Calculated properties

Formula, Symmetry, System, Functional, Remark, Result, experiment
ReU3O12, Im-3m, +2.25% biaxial strain in the (110) plane, DFT-PBEsol, -, largest atomic spin magnetic moment 0.123 μ_B; strain-induced change in total energy 10.66 meV per atom; average in-plane stress (σxx + σyy)/2 (tensile > 0) 4.327 GPa, -
MnInF3(100) surface, C2/m, 10.8 Å film, DFT-HSE06, not the ground state, largest atomic spin magnetic moment 4.395 μ_B, -
CrCuO2, P63/mmc, -, TM, -, largest atomic spin magnetic moment 2.817 μ_B, "CrCuO2 (R-3m): ordered moment = 2.8 μB (for Cr, give or take 0.2, the largest moment of an elliptical helix, at 5 K, by neutron diffraction, on a single crystal)"
MgOsO4, -, "(010) film, about 13 Å thick ({110} on the underlying tetragonal axes), with S for the outermost O", DFT-HSE06, doubtful: the result may have an error that comes from the set-up or the analysis, largest atomic spin magnetic moment 0.823 μ_B, -